Simulation summary

Task: estimate the HSE06 result for NbSbO4 (Pna21).
Answer: calculated band gap 3.73 eV
In the lab, it shows a band gap of 3.12 eV (powder).

Task: estimate the HSE06 result for GeSbS (Pnna).
Answer: calculated band gap 2.04 eV

Task: estimate the HSE06 result for wurtzite zinc telluride (P63mc) (-0.8% biaxial strain in the (10-10) plane).
Answer: calculated band gap 2.22 eV
Experiment gives ZnTe (P63mc) a band gap of 2.3 eV (nanostructure, micro-photoluminescence of single nanowires at room temperature).

Task: estimate the DD-RSH-CAM result for ordered AgCd0.5Zn1.5Al0.5Ga0.5S4 (P1).
Answer: calculated band gap 3.50 eV

Task: estimate the HSE06 result for SrZn2As2 (P-3m1).
Answer: calculated band gap 1.15 eV

Q: What does HSE06 give for NaVO2 (R-3m)?
A: The calculated band gap is 2.40 eV.

Task: estimate the r²SCAN result for Ca2Li5Al2 (P4/mmm).
Answer: calculated band gap 0.00 eV

Q: What does MN12-SX give for ordered Ge0.25Si0.75 (Pmmn) (-1.5% biaxial strain in the (001) plane)?
A: The calculated band gap is 0.85 eV.

Task: estimate the HSE06 result for Ba2MnTe2F2 (P-4m2).
Answer: calculated band gap 2.70 eV

Q: What does HSE06+D3 give for HfTiS3Se (Pm) (+1.5% biaxial strain in the (100) plane, other dimensions held)?
A: The calculated band gap is 0.97 eV.

Q: What does HSEsol+SOC give for the (100) face of HfTi2O (Cmmm) (9.2 Å film)?
A: The calculated band gap is 0.00 eV.

Q: What does r²SCAN give for CuZr4S8 (F-43m)?
A: The calculated band gap is 0.00 eV.

Q: What does r²SCAN give for La4Mg7Ge6 (C2/m)?
A: The calculated band gap is 0.00 eV.

Q: What does HSE06 give for Sr2CaBiP (P4/mmm)?
A: The calculated band gap is 0.31 eV.

Q: What does r²SCAN give for Cu8Zn2Al (Immm)?
A: The calculated band gap is 0.00 eV.

Task: estimate the LC-ωPBE result for KNaCu2TeSe (P3m1) (1 + 1 superlattice).
Answer: calculated band gap 5.60 eV

Task: estimate the SCAN0 result for SrPbGe2O6 (Fm-3m) (-1.5% uniaxial strain along [111]).
Answer: calculated band gap 2.44 eV

Task: estimate the HSE06 result for ordered CaSe0.25S0.75 (P2/c).
Answer: calculated band gap 3.25 eV

Q: What does r²SCAN give for lawsonite (CaAl2Si2O7(OH)2·H2O) (Pnma)?
A: The calculated band gap is 6.00 eV.

Task: estimate the HSE06 result for Rb3Pb2PaO6 (P-3m1).
Answer: calculated band gap 3.75 eV

Q: What does HSE06 give for Rb5F6 (C2/m)?
A: The calculated band gap is 0.00 eV.

Task: estimate the r²SCAN result for Ga2Al2P3Sb (C2) (at 6 GPa).
Answer: calculated band gap 1.27 eV

Q: What does optB86b-vdW give for V2CoGa (Immm) (+3.38% shear strain between [001] and [010])?
A: The calculated band gap is 0.00 eV.

Task: estimate the HSE06 result for chromium ditelluride (CrTe2) (P63/mmc).
Answer: calculated band gap 0.00 eV

Task: estimate the PBEsol result for Cd4ScAlO7 (P63/mmc).
Answer: calculated band gap 0.33 eV

Task: estimate the DD-r²SCANH with spin-orbit coupling result for Cu2Mg11S12 (R-3m).
Answer: calculated band gap 3.31 eV

Q: What does PBEsol give for the (11-20) face of BaZnGa (P63/mmc) (8.7 Å film)?
A: The calculated band gap is 0.00 eV.

Task: estimate the HSE06 result for Li3Mg2WO6 (C2/m).
Answer: calculated band gap 1.82 eV

Task: estimate the HSE06 result for Sr2CoO4 (Cmce).
Answer: calculated band gap 1.75 eV

Task: estimate the HSE06 result for Re3Cr2 (P4/mmm).
Answer: calculated band gap 0.00 eV

Task: estimate the mBEEF result for SrAg2GeS4 (I222).
Answer: calculated band gap 0.94 eV
In the lab, SrAg2GeS4 (tetragonal) shows a band gap of 1.73 eV.

Q: What does WC give for the (110) face of copper(II) metavanadate (CuV2O6) (P-1) (12.8 Å film)?
A: The calculated band gap is 0.27 eV.